Computed values

rock-salt gallium nitride (space group Fm-3m, #225), -3% biaxial strain in the (111) plane | r²SCAN (remark: without LO-TO splitting) | top optical phonon 322 cm-1; vs experiment: unstrained GaN (F-43m): highest zone-centre phonon = 552 cm⁻¹
a-Ta13.7Si11.5Hf5.9O68.9 | r2SCAN+rVV10 (remark: a learned potential made the glass) | Cahill-Pohl minimum thermal conductivity at 300 K 0.81 W/(m K) | Cahill-Pohl minimum thermal conductivity at high temperature 0.87 W/(m K) | longitudinal speed of sound 4.24 km/s | transverse speed of sound 2.42 km/s
BaSrCr2O8 (space group R-3) | HSE | calculated band gap 4.59 eV
alpha-Sr2VO4 (space group I4/mmm, #139), Mn_V, 1 in 5 | HSE | density of states within about 0.4 eV of the Fermi level 0.001 states/eV per atom | net spin moment of the cell 7 μB | largest spin moment on one atom 2.715 μB
Tutton salt Cs2Mn(SO4)2·6H2O | r2SCAN+U | elastic constant (C44) 8.4 GPa | elastic constant (C55) 12.5 GPa | elastic constant (C66) 5.1 GPa | elastic constant (C15) -5.9 GPa | elastic constant (C25) 0.4 GPa | elastic constant (C35) -4.1 GPa
ZrRuGe2 (space group Pbam), 99Ru Mössbauer spectrum | r²SCAN | mean isomer shift against Ru metal -0.47 mm/s
monoclinic Ga2Ge2O7 (space group P2_1/c, #14) | HSE | calculated band gap 4.56 eV
AsSBr (space group P-1) | rVV10 | lowest optical phonon at the zone centre (negative if imaginary) 27.42 cm⁻¹
tetragonal TiFeRuGa (space group I-4m2, #119) | r²SCAN | bulk modulus 178 GPa
orthorhombic Fe2NiB(101) surface (space group Pnma, #62) | RPBE | adsorption energy of H by RPBE -0.70 eV | adsorption energy of S by RPBE -2.30 eV | adsorption energy of H less that of S by RPBE 1.60 eV
triclinic C8H8N2O (space group P-1, #2) | r2SCAN+rVV10 | energy above hull 171 meV/atom | cohesive energy 5.04 eV/atom | density 1.47 g/cm³
Fd-3m Ge(100) on Pa-3 RuTe2(100) | r2SCAN+rVV10 | work of separation 1.43 J/m² | shortest distance across 2.55 Å | interface dipole 0.03 eV
orthorhombic Zn2Cd2SSe2Te (space group Amm2, #38) | GGA-PBEsol | hole mass (harmonic mean over directions) 0.150 m_e | shear modulus (Hill average) 20.24 GPa | Young's modulus (Hill average) 54.14 GPa | highest zone-centre vibration of the computed cell 253.6 cm⁻¹ | energy of mixing from Cd4SSe2Te and Zn4SSe2Te in the Amm2 structure 14.14 meV/atom | Poisson's ratio (Hill average) 0.338
orthorhombic La3BC2F2 (space group Pnma, #62) | r²SCAN | states at the Fermi level 0.20 per eV per atom
Aem2 Ta3S2(010) on I4/mmm NbGa3(001) | r2SCAN+rVV10 | work of separation 0.83 J/m² | shortest distance across 2.45 Å | contact potential 0.54 eV
tetragonal CrMnAl2 (space group P4mm, #99) | r²SCAN | resistivity times mean free path along worst axis 51.8 ×10⁻¹⁶ Ω m² | spin polarisation of current 26 %
rhombohedral Mn2Sn(PO4)3 (space group R-3c, #167) | r2SCAN+U | mean Bader charge (Mn) 1.79 e | mean Bader charge (Sn) 2.67 e | mean Bader charge (P) 3.89 e | mean Bader charge (O) -1.49 e
rhombohedral Ca2Pt3Zn (space group R-3m, #166) | vdW-DF3-opt2 | density of states within about 0.4 eV of the Fermi level 0.363 states/eV per atom
cubic Tb3Cu3Sb4 (space group I-43d, #220) | r2SCAN shifted to the HSE06 gap (remark: 4f levels left out) | refractive index at long wavelengths 4.62 | electronic permittivity 21.3 | refractive index at 589 nm 5.06 | onset of direct absorption at 1 per μm 0.81 eV | calculated onset above band gap 0.23 eV | onset of direct absorption at 10 per μm 1.40 eV
tetragonal InGa2Sn2 (space group P4/mbm, #127) | r²SCAN | unscreened plasma energy of free electrons 8.24 eV | least unscreened plasma energy over polarisations 7.14 eV | lowest plasmon 12.73 eV | plasmonic quality −ε1/ε2 at 633 nm 1.7 | sunlight absorbed by an opaque piece 13 % | daylight through a 10 nm film 10 %
osbornite (titanium nitride), +3.6% shear strain between [001] and [110] | GGA-PBEsol | phonon-limited resistivity at 300 K 14.1 μΩ cm; vs experiment: unstrained TiN (Fm-3m): resistivity = 21.7 μΩ cm (bulk)
trigonal Rh2Sn6Ge (space group P-3m1, #164) | r²SCAN | energy above competing phases 21 meV/atom | states at Fermi level 0.28 per eV per atom
Pbam Ca2SnO4(101) on Fd-3m Si(110), fit 2 | r2SCAN+rVV10 | work of separation 1.67 J/m² | shortest distance across 1.64 Å | interface dipole -1.93 eV
K2NaYF6 (space group Fm-3m) | r²SCAN | energy above hull 50 meV/atom | cohesive energy 4.77 eV/atom | density 3.04 g/cm³
hexagonal Ti5Sn3P (space group P6_3/mcm, #193) | r²SCAN | absorption of a small sphere in water (400 to 700 nm) 15 μm²/μm³ | absorption of a small sphere in water (700 to 1350 nm) 4.9 μm²/μm³
Li2SnTeO6 (space group Pnn2) | r²SCAN | nearest neighbours (Te–O) 1.92 Å | nearest neighbours (Li–O) 1.94 Å | nearest neighbours (Sn–O) 2.04 Å
monoclinic Pt3GeO8 (space group P2/m, #10) | HSE | energy of formation -0.78 eV/atom
triclinic CsIn2WF8 (space group P-1, #2) | r2SCAN+U | volume 18.8 Å³/atom
rhombohedral Pm6TcO12 (space group R-3, #148) | r²SCAN | hole mass (in the ab plane) 36 m_e | hole mass (along c) 3.8 m_e
anti-Ruddlesden–Popper Ba4As2O | r2SCAN + spin-orbit coupling | valence spin splitting 0.00 meV | valence spin splitting coefficient α 0.00 eV Å | conduction spin splitting 0.00 meV | conduction spin splitting coefficient α 0.00 eV Å
trigonal BaPtOsO6 (space group P312, #149) | r²SCAN | sizes of spin moments (with spin-orbit coupling, Os) 0.79 μB | net spin moment (with spin-orbit coupling) 1.88 μB per formula unit
monoclinic MoB2O6 (space group C2, #5) | r²SCAN | field gradient Vzz (Mo) 4.31 ×10²¹ V/m² | field gradient's asymmetry (Mo) 0.33 | quadrupole coupling size (Mo) 2.29 MHz | highest NQR line (Mo) 0.674 MHz | field gradient Vzz (B) -1.37 ×10²¹ V/m² | field gradient's asymmetry (B) 0.59